[DFT-HSE06] tetragonal ReAlSi (rhenium aluminum silicide) (P4/nmm): calculated band gap = 1.02 eV
[DD-r²SCANH with spin-orbit coupling] tetragonal YVO₄ (yttrium orthovanadate) (I4₁/amd), structure from r2SCAN relaxation: calculated band gap = 5.56 eV; vs experiment: band gap 3.8 eV
[r²SCAN+rVV10] CaSn5Se6 (C2/m): calculated band gap = 0.24 eV
[DFT-HSE06] monoclinic Nd(IO₃)₃ (neodymium iodate) (P2₁/c) (remark: 4f levels left out): calculated band gap = 4.91 eV
[GW (G₀W₀@r²SCAN)] monoclinic FeO₄ (iron oxide) (C2/c), external pressure of 1.5 GPa: calculated band gap = 2.78 eV
[mBEEF] KSrMg4 (F-43m): calculated band gap = 0.00 eV
[DFT-HSE06] orthorhombic ordered Sn₀.₅Ge₀.₅O₂ (Cmmm): calculated band gap = 3.06 eV
[DD-r²SCANH] tetragonal Ba₂AuInO₄ (barium gold indium oxide) (P4/mmm): calculated band gap = 3.49 eV
[AM05+SOC] tetragonal LiCrBr₄ (lithium chromium bromide) (I-4): calculated band gap = 0.00 eV
[r²SCAN+rVV10] Fr3LaCl6 (P42/m): calculated band gap = 5.33 eV
[DFT-HSE06] rhombohedral NaBe₄P₃ (sodium beryllium phosphide) (R-3m): calculated band gap = 1.47 eV
[DFT-HSE06] manganese metagermanate ilmenite: calculated band gap = 3.63 eV
[DFT-HSE06] monoclinic K₂TlGaCl₄ (potassium thallium gallium chloride) (P2/m): calculated band gap = 4.35 eV
[DFT-HSE06] triclinic BaFeSn₂F₈ (barium iron tin fluoride) (P-1): calculated band gap = 3.41 eV
[r²SCAN+rVV10] HgGe2O5 (P-1): calculated band gap = 1.47 eV
[DFT-HSE06] tetragonal AgK₂SbO₄ (P4/mmm): calculated band gap = 1.44 eV
[DFT-HSE06] C4H20FO4P (I41/a): calculated band gap = 7.99 eV
[DFT-HSE06] monoclinic ordered NaAlS₀.₅Te₀.₅Se (C2), at the lattice parameters of Ag₂Al₂STeSe₂: calculated band gap = 3.78 eV
[DFT-HSE06] trigonal ordered W₀.₇₅Mo₀.₂₅SeS (P3m1): calculated band gap = 0.84 eV
[DFT-r2SCAN] cubic LaScIr₄ intermetallic (F-43m): calculated band gap = 0.00 eV
[r²SCAN+rVV10] C7H11N3O5 (P21): calculated band gap = 4.98 eV
[DFT-HSE06] tetragonal Mg₂AgGaTe₄ (magnesium silver gallium telluride) (I-42m), +4.5% strain along the [001] axis, no transverse cell relaxation: calculated band gap = 1.98 eV
[OFR2] tetragonal NbRhAu intermetallic (I4mm): calculated band gap = 0.00 eV
[DFT-HSE06] rhombohedral KNa₂P (potassium sodium phosphide) (R3m): calculated band gap = 0.60 eV
[DFT-PBEsol] rhombohedral ScCuS₂ (scandium copper sulfide) (R-3m): calculated band gap = 1.01 eV; vs experiment: ScCuS2 (P3m1): band gap 2.05 eV (powder, diffuse reflection spectroscopy)
[r²SCAN-L] orthorhombic CS₂ (carbon disulfide) (Cmce), external pressure of 1.5 GPa: calculated band gap = 2.68 eV
[DFT-HSE06] orthorhombic Li₂CsI₂Cl (Cmcm): calculated band gap = 5.13 eV
[HSEsol] triclinic CH₈N₄O₄Te (P-1): calculated band gap = 4.32 eV
[DFT-HSE06] CsLiMoO4 (F-43m): calculated band gap = 5.98 eV; vs experiment: optical gap 4.2 eV (single crystal, optical absorption edge)
[DFT-HSE06] trigonal YbAl₂C₂ (ytterbium aluminum carbide) (P-3m1): calculated band gap = 0.33 eV
[DFT-HSE06] orthorhombic CsNp₂S₅ (cesium neptunium sulfide) (Immm): calculated band gap = 0.26 eV
[DFT-r2SCAN] V2RuPt (Cmmm): calculated band gap = 0.00 eV